Simulation summary

- orthorhombic BrCl₃MnTl₂ (No. 71): r²SCAN+U+rVV10 conduction-band effective mass 0.64 mₑ
- monoclinic O₄Y₂Zn (No. 12), conduction electrons: r²SCAN with spin–orbit coupling max. power factor/τ (T = 300 K) 3.1 ×10¹⁰ W/(m K² s), max. power factor/τ (T = 600 K) 8.3 ×10¹⁰ W/(m K² s), max. power factor/τ (T = 900 K) 14 ×10¹⁰ W/(m K² s)
- C7H5IO (P212121): r²SCAN+rVV10 formation energy relative to the convex hull 252 meV/atom, energy of cohesion 5.05 eV atom⁻¹, crystallographic density D_x 2.34 g/cm³, ΔE_f with SOC -0.049 eV atom⁻¹
- tetragonal AlFe₅Mn₂ (No. 139): LDA (VWN) DOS within ~0.2 eV of E_F 1.263 states/eV per atom, spin polarization near the Fermi level 50.48 %, maximum local spin moment 2.400 μB
- Fe8V7O24 (P1): r²SCAN+U mean atomic volume 10.3 Å³/atom
- Li2BeCl4 (Pnma): r2SCAN B/G ratio 1.66, compressional wave velocity 4.79 km/s, transverse acoustic velocity 2.77 km/s, mean acoustic wave velocity 3.07 km/s, Debye temperature (Θ_D) 344 K, amorphous limit of the lattice thermal conductivity 0.81 W/m·K
- orthorhombic Co₆Ni₅Rh (No. 65): r2SCAN E_f 0.00 eV atom⁻¹
- trigonal IrSc₆Te₂ (No. 157), Ir-site Sn (SnIr), 1 of 6 replaced: PBEsol DOS within ~0.4 eV of E_F 1.025 states/eV per atom
- hexagonal B₆V₂Zr (No. 191): r2SCAN ρλ product along the least favorable axis 15.7 ×10⁻¹⁶ Ω m²
- hexagonal MoP₂V (No. 187): LDA (remark: doubtful: it includes the strain energy of another functional's geometry) E_f -0.82 eV atom⁻¹
- CaYCuSe3 (Cmcm): r²SCAN with spin–orbit coupling electrical conductivity per relaxation time σ/τ of the undoped material at 600 K 2.2e-05 ×10¹⁸ per Ω m s, electrical conductivity per relaxation time σ/τ of the undoped material at 900 K 0.0026 ×10¹⁸ per Ω m s
- monoclinic ordered Sr₀.₂Ca₀.₈O (No. 12): r2SCAN (remark: without LO-TO splitting) highest Γ-point phonon frequency 477 cm-1
- hexagonal Al₃CuGe₂In₃ (No. 189): r2SCAN mean atomic volume 19.2 Å³/atom
- hexagonal Ho₅Tl₄(0001) (No. 193): PBEsol vacuum work function 3.19 eV
- ZrSHBr, sheet: HSE06 computed largest energy gap near the Fermi level 3.006 eV, computed energy gap between occupied and unoccupied states 3.006 eV
- orthorhombic AlLa₃Pd₃ (No. 63): r2SCAN energy width ΔE of the hyperbolic window 0.00 eV, ⟨ε_2^inter⟩ (800–2500 nm) 47
- orthorhombic B₄La₂Rh₅ (No. 69): r2SCAN crystallographic density D_x 8.85 g/cm³, E_hull (compound itself excluded from the hull) -18 meV/atom, energy of cohesion 6.20 eV atom⁻¹, total density of states (TDOS) at E_F 0.34 per eV per atom
- SrRhAsF (P4/nmm): r2SCAN avg. Bader vol. (Sr) 17.2 Å³, avg. Bader vol. (Rh) 18.7 Å³, avg. Bader vol. (As) 23.4 Å³, avg. Bader vol. (F) 14.3 Å³
- monoclinic C₁₃H₁₁BrO₂ (No. 4): r²SCAN+rVV10 zz component of the Br electric-field-gradient tensor in its principal axis system 72.7 ×10²¹ V/m², bromine electric field gradient (EFG) asymmetry parameter 0.07, Br NQCC (absolute value) 543 MHz, position of the highest-frequency peak in the bromine NQR spectrum 272 MHz
- monoclinic RuSeSn (No. 14): r2SCAN Bader partial charge averaged over Sn sites 0.59 e, Bader partial charge averaged over Ru sites -0.17 e, Bader partial charge averaged over Se sites -0.42 e
- monoclinic CoTe₂V (No. 14): HSE06 computed direct band gap 0.40 eV
- tetragonal Er₂MgSi₂(310) (No. 127): r2SCAN vacuum work function 3.70 eV
- monoclinic AsSn (No. 12): r²SCAN+rVV10 mean atomic volume 27.9 Å³/atom
- SrPd2 (P63/mmc): r2SCAN mean atomic volume 20.3 Å³/atom; vs measured: SrPd2 (Fd-3m): volume = 19.97 Å³/atom (diffraction)